Within HSE06 hybrid DFT, Ba₃Co(CN)₃ (space group R3̄c, no. 167) is found to have a calculated Eg (direct) of 0.38 eV. Tl₂TiBr₆ (space group P4/mnc, no. 128) was studied in HSE06 hybrid DFT, where its calculated Eg (direct) equals 2.48 eV. LiCdAlF₆ (space group P3̄1c, no. 163) was studied in HSE06 hybrid DFT, where its calculated Eg (direct) equals 7.57 eV. RbAuSe (space group Cmcm, no. 63) was studied in HSE06 hybrid DFT, where its calculated Eg (direct) equals 2.86 eV, its density equals 5.79 g/cm3 and its ΔE vs. competing phases equals -43 meV/atom. Cs₂HgPdBr₆ (space group I4/mmm, no. 139) was studied in HSE06 hybrid DFT, where its calculated Eg (direct) equals 1.93 eV. K2SrP4O12 (space group I-4) was studied in HSE06 hybrid DFT, where its calculated Eg (direct) equals 7.70 eV. Within r2SCAN meta-GGA, LaBiNi₂O₆ (space group R3, no. 146) is found to have a calculated Eg (direct) of 0.74 eV. BaSrHf2O6 (space group I-42m) was studied in DFT (PBE), where its calculated Eg (direct) equals 3.93 eV. Within HSE06 hybrid DFT, CdCO₃ (space group P6̄2c, no. 190) is found to have a calculated Eg (direct) of 5.15 eV. Within HSE06 hybrid DFT, K₂MoO₃(TeO₃) (space group R3m, no. 160) is found to have a calculated Eg (direct) of 4.08 eV. CaAlSnH (space group P3m1, no. 156) was studied in HSE06 hybrid DFT, where its calculated Eg (direct) equals 1.65 eV. Within r2SCAN meta-GGA, SrPbKr₂F₆ (space group Fm3̄m, no. 225) is found to have a calculated Eg (direct) of 3.73 eV. CaGaF₅ (space group C2/c, no. 15) was studied in HSE06 hybrid DFT, where its calculated Eg (direct) equals 8.52 eV. Within HSE06 hybrid DFT, LiNbO3-type FeInO3 (space group R3c) is found to have a calculated Eg (direct) of 3.79 eV and a density of 6.45 g/cm3. LiLu(CN2)2 (space group C2/m) was studied in HSE06 hybrid DFT, where its calculated Eg (direct) equals 4.99 eV. Within r2SCAN meta-GGA, NiBrCl (space group Pmn2₁, no. 31) is found to have a calculated Eg (direct) of 1.48 eV. Within HSE06 hybrid DFT, In2SiH2Te2 (space group Imm2) is found to have a calculated Eg (direct) of 2.00 eV. Within HSE06 hybrid DFT, CsLuS₂ (space group P6₃/mmc, no. 194) is found to have a calculated Eg (direct) of 3.92 eV, a density of 5.52 g/cm3 and a ΔE vs. competing phases of -59 meV/atom. Within r2SCAN meta-GGA, Bi₂ScO₄Br (space group P4/mmm, no. 123) is found to have a calculated Eg (direct) of 2.35 eV. Within HSE06 hybrid DFT, CaAgI₃ (space group C2/m, no. 12) is found to have a calculated Eg (direct) of 3.87 eV. ZnHfS₃ (space group P3m1, no. 156) was studied in HSE06 hybrid DFT, where its calculated Eg (direct) equals 1.44 eV. KSbSe₂ (space group Pm, no. 6) was studied in HSE06 hybrid DFT, where its calculated Eg (direct) equals 0.72 eV. Within HSE06 hybrid DFT, CsCdAlTe₃ (space group P222₁, no. 17) is found to have a calculated Eg (direct) of 2.10 eV. Within HSE06 hybrid DFT, Ba2SrCl6 (space group P-62m) is found to have a calculated Eg (direct) of 5.66 eV. Within HSE06 hybrid DFT, YSiTe3 (space group P21/c) is found to have a calculated Eg (direct) of 2.02 eV. Within HSE06 hybrid DFT, Ag₂AuCl₅ (space group P1̄, no. 2) is found to have a calculated Eg (direct) of 2.31 eV. FeReO₅ (space group P4/n, no. 85) was studied in r2SCAN meta-GGA, where its calculated Eg (direct) equals 0.98 eV. Within HSE06 hybrid DFT, Tl₃PbCl₅ (space group P4₁, no. 76) is found to have a calculated Eg (direct) of 3.93 eV. BaGeTeO₆ (space group P312, no. 149) was studied in HSE06 hybrid DFT, where its calculated Eg (direct) equals 5.19 eV. Within HSE06 hybrid DFT, MoO3 (space group C2221) is found to have a calculated Eg (direct) of 1.63 eV. In experiments on MoO3 (orthorhombic alpha-MoO3, Pnma), the smallest direct gap is 3.2 eV (nanostructure, diffuse reflectance spectroscopy). GeS (space group Cmcm, no. 63) was studied in r²SCAN+D4, where its calculated Eg (direct) equals 0.24 eV. Measurements on GeS (Pnma) find a smallest direct gap of 1.6 eV (single crystal, room-temperature absorption). half-Heusler LiAlSn was studied in HSE06 hybrid DFT, where its calculated Eg (direct) equals 1.71 eV.